According to MACE-MPA-0+D3(BJ) (machine-learned potential), CaZnPH [R-3m] (remark: without LO-TO splitting) has a highest zone-center phonon of 1305 cm-1.
According to PBEsol+DMFT, In substituting for Si in Nb$_{4}$SiC$_{2}$ [No. 63] (1/6 substitution) has a largest lasting moment of a d shell in the paramagnet of 0.087 μB and a largest instantaneous moment of a d shell of 1.691 μB.
According to r2SCAN, Y$_{4}$Pd$_{12}$P [No. 229] has a states at the Fermi level of 0.20 per eV per atom.
According to r2SCAN, HfTiNi$_{4}$Al$_{2}$ [No. 123] has an electrons per atom (filled shells, Al 3p) of 2.6 and a band centre from the Fermi level (filled shells, Al 3p) of -3.53 eV.
At the PET-OMat-S (machine-learned potential) level, Pd$_{2}$In [No. 12] shows a formation energy of -0.51 eV/atom. Experimentally, Pd2In (Pnma) has a formation enthalpy of -181.2 kJ/mol (powder, 320 K, liquid-tin solution calorimetry).
At the PBEsol level, CuGeAsSe [No. 160] (remark: metallic, and in good metals electrons carry most of the heat; the lattice part leaves out scattering by electrons, so may be too high) shows a lowest optical phonon at the zone centre (negative if imaginary) of 52.42 cm⁻¹, a mean lattice thermal conductivity at 300 K of 14.10 W/(m K), a lattice thermal conductivity across the c axis at 300 K of 14.71 W/(m K) and a mean lattice thermal conductivity at 300 K with a single isotope of each element of 14.49 W/(m K).
According to r2SCAN+rVV10 shifted to the HSE06 gap, C12H13N5O2 [P-1] has a refractive index at 589 nm (at 38° from c) of 1.51, a refractive index at 589 nm (at 43° from b) of 2.18 and a refractive index at 589 nm (at 48° from b) of 2.24.
At the r2SCAN with HSE06 band edges level, F on O's site in Mg4Nb2O9 [P-3c1] (site 6f at 0.29 0 0.25) (remark: further charges may be stable) shows a transition level above valence band (+1/0) of 4.28 eV.
According to r2SCAN+rVV10 and PBEsol+U, Zn$_{4}$MnTe$_{5}$ [No. 82] has a largest shear thickness coupling k2 of 0.1 %, a largest clamped film e31f of 0.04 C/m² and a largest harvesting figure of 0.02 GPa.
According to r2SCAN, antiperovskite Co$_{3}$SnC has a bulk modulus of 222 GPa.
At the MS-PBEl level, B substituting for N in cubic antiperovskite Ni$_{3}$ZnN (1/8 substitution) (remark: doubtful: it includes the strain energy of another functional's geometry) shows a substitution energy of -0.05 eV.
At the PET-OMat-S (machine-learned potential) level, Ba$_{2}$Sr$_{2}$SnS$_{5}$ [No. 1] (P1 site ordering, fraction of unlike pairs = 56%) shows a formation energy of -1.77 eV/atom.
At the r2SCAN level, Mg$_{2}$RuGa [No. 194] shows a shear modulus of 39.5 GPa, a Young's modulus of 104 GPa, a Poisson ratio of 0.31, a density of 5.20 g/cm³, a hydrostatic bulk modulus of 87.1 GPa and a universal anisotropy index of 0.24.
According to vdW-DF-C09, ordered PbS₀.₂₅Se₀.₂₅Te₀.₅ [Pmm2] has a volume of 30.9 Å³/atom.
At the r2SCAN level, Pt$_{9}$Ag$_{17}$As [No. 160] shows a bulk modulus of 135 GPa.
At the r2SCAN level, YbTe$_{3}$O$_{8}$ [No. 2] shows an electrons per atom (filled shells, Te 5p) of 1.7, a band centre from the Fermi level (filled shells, Te 5p) of -7.13 eV, an electrons per atom (filled shells, O 2p) of 4.8 and a band centre from the Fermi level (filled shells, O 2p) of -5.15 eV.